VMo3Ni2B4 [Amm2]; r2SCAN; theoretical density: 8.27 g/cm3; energy relative to competing phases: 62 meV per atom; atomisation energy per atom: 6.06 eV/atom; N(EF): 0.34 per eV per atom
cinnabar (mercury(II) sulfide); r2SCAN; theoretical density: 7.62 g/cm3; energy relative to competing phases: -140 meV per atom; atomisation energy per atom: 1.95 eV/atom [measured: density 8.1 g/cm³ (trigonal, red, 293 K); HgS (phase not stated): cohesive energy 2.04 eV per atom (298 K)]
CaAl2Si2-type BaMg2As2 [P-3m1]; a search for surface states (r²SCAN); calculated energy range of the band gap covered by surface states: 0.00 eV; calculated energy by which filled surface states extend into the bandgap: 0.00 eV; calculated in-gap extent of unoccupied surface states below the bulk CBM: 0.00 eV
ZnSe (zinc monoselenide), biaxial ε∥ = +1%, (111) plane; PET-OMat-S+D3(BJ) (machine-learned potential) (remark: without LO-TO splitting); highest phonon wavenumber at q = 0 (without LO–TO splitting): 207 cm⁻¹ [measured: unstrained ZnSe (zinc blende, F-43m): highest zone-centre phonon 205 cm⁻¹ (powder, 300 K, Raman scattering)]
TlLu(CO3)2 [C2/c]; PBE0; calculated direct gap Eg^dir: 6.65 eV; theoretical density: 6.22 g/cm3; energy relative to competing phases: 16 meV per atom
ordered Al0.5Ga0.5As [I-4m2]; PBE; calculated largest eigenvalue gap in the neighborhood of the Fermi level: 0.830 eV; calculated energy gap between occupied and unoccupied states: 0.830 eV
wurtzite zinc(II) sulfide [P6_3mc]; PET-OMat-S (machine-learned potential) (remark: without LO-TO splitting); highest phonon wavenumber at q = 0 (without LO–TO splitting): 323 cm⁻¹ [measured: ZnS (F-43m): highest zone-centre phonon 277 cm⁻¹ (Raman scattering at room temperature)]
CaGa2As2 [R-3m]; DD-r²SCANH with spin-orbit coupling; smallest vertical gap relative to the band gap Eg, both from DD-r2SCANH: 0.05 eV